PBEsol+DMFT run on MgLaNi2Ga2 in P-3m1, +0.8% biaxial strain in the (0001) plane finished: coefficient of the T-linear term in the electronic heat capacity = 9.444 mJ/(mol K²)
PBEsol+DMFT run on Co2In3 in P-3m1, #164 finished: coefficient of the T-linear term in the electronic heat capacity = 21.850 mJ/(mol K²)
PBEsol+DMFT run on TaFePtPd in I-4m2, #119, biaxial ε∥ = +2%, (001) plane finished: coefficient of the T-linear term in the electronic heat capacity = 48.00 mJ/(mol K²)
PBEsol+DMFT run on SrNiLiGa in R3m, #160 finished: coefficient of the T-linear term in the electronic heat capacity = 7.000 mJ/(mol K²)
PBEsol+DMFT run on Ti2Co4GaAl in I-4m2, #119 finished: coefficient of the T-linear term in the electronic heat capacity = 26.712 mJ/(mol K²)
PBEsol+DMFT run on RuO2 in P42/mnm finished: coefficient of the T-linear term in the electronic heat capacity = 13.977 mJ/(mol K²) [measured: Sommerfeld coefficient = 5.13 mJ/(mol K²) (from 1.1 to 10 K, from the heat capacity, on a single crystal)]
PBEsol+DMFT run on CoNi3Se4 in P-43m, #215, biaxial ε∥ = -1%, (110) plane finished: coefficient of the T-linear term in the electronic heat capacity = 30.752 mJ/(mol K²)
PBEsol+DMFT run on VGe2 (vanadium digermanide) in P6_222, #180, biaxial ε∥ = +1.2%, (11-20) plane finished: coefficient of the T-linear term in the electronic heat capacity = 8.439 mJ/(mol K²)